[DFT (PBEsol)] ordered Si0.5Sn0.5 (space group P-6m2), +2.25% isotropic strain within the (0001) plane: isotropic shear modulus μ (Hill approximation) = 34.58 GPa, VRH-averaged elastic modulus E = 84.86 GPa, C11 = 100.6 GPa, C12 = 28.90 GPa, C13 = 20.19 GPa, C33 = 127.2 GPa
[r2SCAN+rVV10] Li5O2(O2) (space group C2/m): mass density = 2.04 g cm⁻³, E_hull (compound itself excluded from the hull) = 119 meV atom⁻¹, atomization energy per atom = 3.76 eV per atom
[r2SCAN meta-GGA] TiTcCo (space group Ima2) (remark: the magnetic order is undecided): magnetic moment per atom = 0.00 Bohr magnetons per atom
[HSE06 hybrid DFT] K2Zr(BO3)2 (space group R-3m): theoretical bandgap energy = 5.30 eV
[a calculation of effective masses (r2SCAN on HSE06's structure, without spin-orbit coupling)] CsCuZn2Se3 (space group Ama2): average effective mass of holes = 0.50 m_e, mh* along the lightest direction = 0.18 m_e, highest hole effective mass in any crystal direction = 12.72 m_e, m*_DOS,h = 1.57 m_e, energy separation between the highest and second-highest valence bands at the VBM k-point = 0.45 eV, minimum energy spacing between the highest and second-highest valence bands near the band edge = 0.36 eV
[r2SCAN meta-GGA] BaAl2O4 (space group P2_12_12_1): mass density = 4.07 g cm⁻³, E_hull (compound itself excluded from the hull) = -22 meV atom⁻¹, atomization energy per atom = 6.27 eV per atom; vs expt.: BaAl2O4 (P63): density = 3.99 g/cm³
[r2SCAN, averaged at 300 K] KLi2Sb (space group Pmmn): average effective mass of holes = 0.462 m_e
[DFT (PBEsol)] rhombohedral GeTe, +1% isotropic strain within the (0001) plane: C33 = 55.67 GPa, C44 = 33.78 GPa, energy difference ΔE with respect to the unstrained lattice = 1.605 meV atom⁻¹, mean in-plane normal stress in the tension-positive convention = 0.972 GPa, Poisson's ratio (Hill) = 0.211, longitudinal sound speed in the polycrystalline material = 3.625 km/s; vs expt.: unstrained GeTe (R3m): Poisson's ratio = 0.27 (resonant ultrasound spectroscopy at room temperature), longitudinal speed of sound = 2.98 km/s (polycrystal, 300 K, resonant ultrasound)